Computed values

monoclinic NpTl₂O₂F₄ (C2/m) by r2SCAN+U → magnetisation 0.073 T
cubic Sn₂Zr₆C (Fm3̄m) by r2SCAN meta-GGA → wavelength (dip in reflectance) 480 nm, reflectance (dip in reflectance) 45 %
triclinic CoLaN₃ (P1̄) by r2SCAN + SOC → valence spin splitting 0.00 meV, valence spin splitting coefficient α 0.00 eV Å, conduction spin splitting 0.00 meV, conduction spin splitting coefficient α 0.00 eV Å
tetragonal TaFePb₂O₆ (P4/mmm) by LDA+U (remark: not the ground state) → largest spin moment on one atom 4.194 μB; vs observed: TaFePb2O6 (alloy, R3m): ordered moment = 3.08 μB (for Fe, 10 K, neutron powder diffraction)
hexagonal AlBa₃N₃ (P6₃/m) by r2SCAN meta-GGA → distance to the next valence band 0.00 eV
orthorhombic MoNbB (Cmcm), (151) slab by r2SCAN meta-GGA → work function 3.85 eV
monoclinic YSmK₂O₄ (P2/m) by r2SCAN meta-GGA → volume 16.6 Å³/atom
rhombohedral AlIn₄PAs₄ (R3m) by PET-OMat-S (machine-learned potential) → lowest optical phonon at the zone centre (negative if imaginary) 33.95 cm⁻¹
ilmenite-type MgNaCl₃ by r2SCAN meta-GGA → strongest infrared line 247 cm-1, strongest infrared line's intensity 575 km/mol, total infrared intensity 997 km/mol, highest polar longitudinal frequency 363 cm-1
C4H8Cl2NpO3 (C2/c), (110) surface, ending in H (out of HC) over H, C, half a plane of H, half a plane of C, half a plane of H, C, O, C (out of HC) and O by r2SCAN+rVV10 → tensile surface stress averaged over directions 0.0 N/m
orthorhombic AuCo₂Fe₂Ti (Imm2) by r2SCAN meta-GGA (remark: doubtful) → net moment 1.21 μB/atom
Er3Al2 (P42/mnm) by r2SCAN meta-GGA → plasma frequency 1.20 eV, rms Fermi velocity 1.50 ×10⁵ m/s, resistivity times mean free path 56.6 ×10⁻¹⁶ Ω m², lowest plasma frequency 1.19 eV, highest plasma frequency 1.20 eV, resistivity times mean free path along best axis 55.8 ×10⁻¹⁶ Ω m²
Ge(TeO3)2 (P21/c), N on O's site, site 4e at 0.29 0.15 0.99 by r2SCAN with HSE06 band edges → transition level above valence band (0/-1) 2.11 eV, transition level below conduction band (0/-1) 3.27 eV
rhombohedral PdIr₂CoLa₆ (R3) by r2SCAN meta-GGA → states at the Fermi level per eV per atom of its element (La 5d) 0.68, states at the Fermi level per eV per atom of its element (La 4f) 0.074, states at the Fermi level per eV per atom of its element (Co 3d) 0.34, states at the Fermi level per eV per atom of its element (Ir 5d) 0.15, states at the Fermi level per eV per atom of its element (Pd 4d) 0.096
hexagonal Al₃InTe₄ (P6₃mc) by r2SCAN+D3(BJ) → hole mass (harmonic mean over directions) 0.356 m_e
Ag3TaS4 (P-43m), interstitial Ag by DD-RSH-CAM → transition level above valence band (+1/0) 2.71 eV, transition level below conduction band (+1/0) 1.01 eV, transition level above valence band (0/-1) 3.37 eV, transition level below conduction band (0/-1) 0.35 eV
antiperovskite ZnNi₃C by r2SCAN meta-GGA → density of states within about 0.4 eV of the Fermi level 0.679 states/eV per atom, highest zone-centre vibration of the computed cell 734.9 cm⁻¹
cubic Au₂Sc₆CO (Fm3̄m) by r2SCAN meta-GGA → field gradient Vzz (O) 0.00 ×10²¹ V/m²
Rb3Li2I5 (Pnma) by r2SCAN meta-GGA → energy of formation -1.55 eV/atom
hexagonal CuRbSe (P6̄m2) by r2SCAN+rVV10 → density 4.95 g/cm³, energy above competing phases 15 meV/atom, cohesive energy 3.33 eV/atom
Sn3Ge4Si3 (Imm2), Ga substituting for Sn (site 2 of 3), 1 in 9 by GGA-PBEsol → density of states within about 0.4 eV of the Fermi level 0.132 states/eV per atom
Nb₃Os/c-BN (110) Schottky junction by r2SCAN with HSE06 band edges (remark: this method failed its lab check) → electron barrier 2.97 eV, hole barrier 2.81 eV
Sc3NiIn (P63/mmc) by r2SCAN meta-GGA (remark: metallic, and in good metals electrons carry most of the heat) → bulk over shear modulus 1.72, longitudinal sound speed 5.19 km/s, transverse sound speed 2.97 km/s, mean sound speed 3.30 km/s, Debye temperature 355 K, minimum lattice thermal conductivity 0.81 W/(m K)
tetragonal Zn₂Ir₂TiZrMg₂ (P4̄m2) by rev-vdW-DF2 → energy of formation -0.48 eV/atom
orthorhombic CuLaGe₃ (Cmmm) by r2SCAN meta-GGA → field gradient Vzz (La) 2.32 ×10²¹ V/m², field gradient's asymmetry (La) 0.13, quadrupole coupling size (La) 11.6 MHz, highest NQR line (La) 2.48 MHz, field gradient Vzz (Cu) -1.10 ×10²¹ V/m², field gradient's asymmetry (Cu) 0.01
trigonal K₂FrF₃ (P3̄m1), +2.4% [0001] uniaxial strain by DD-RSH-CAM (remark: doubtful: the differences between the cells may be largely numerical noise or rounding) → theoretical smallest direct gap 11.00 eV
monoclinic Mo₅W₂ (C2/m) by r2SCAN meta-GGA → plasma frequency 7.45 eV, rms Fermi velocity 8.23 ×10⁵ m/s, resistivity times mean free path 7.79 ×10⁻¹⁶ Ω m², lowest plasma frequency 7.29 eV, highest plasma frequency 7.55 eV, resistivity times mean free path along best axis 7.62 ×10⁻¹⁶ Ω m²
monoclinic CdMoO₆P (P2₁/c) by r2SCAN+U → gap slope with pressure 6.3 meV/GPa, theoretical gap slope with log volume -0.72 eV, theoretical least direct gap slope with log volume -0.99 eV, log moment slope with log volume 0.29, hydrostatic bulk modulus 114 GPa
anatase-type ZrO₂, (110) slab, d_slab = 4.2 Å by rigid-ion Morse (force field) → surface energy 2.71 J/m2; vs observed: ZrO2 (amorphous): mean surface energy = 0.7 J/m² (surface enthalpy, derived from experimental data)
orthorhombic Sc₂GeS₄ (Pnma), electron carriers by HSE06 + SOC → highest power factor over relaxation time (300 K) 11 ×10¹⁰ W/(m K² s), highest power factor over relaxation time (600 K) 28 ×10¹⁰ W/(m K² s), highest power factor over relaxation time (900 K) 41 ×10¹⁰ W/(m K² s)
rhombohedral Sn₂Te₃ (R3̄m), biaxially strained by +1.5% in the (0001) plane by rVV10 → volume 34.0 Å³/atom
cubic Mg₆Si₂N (Fm3̄m), (111) slab, d_slab = 14.6 Å by r2SCAN+rVV10 → density of states within about 0.2 eV of the Fermi level 0.233 states/eV per atom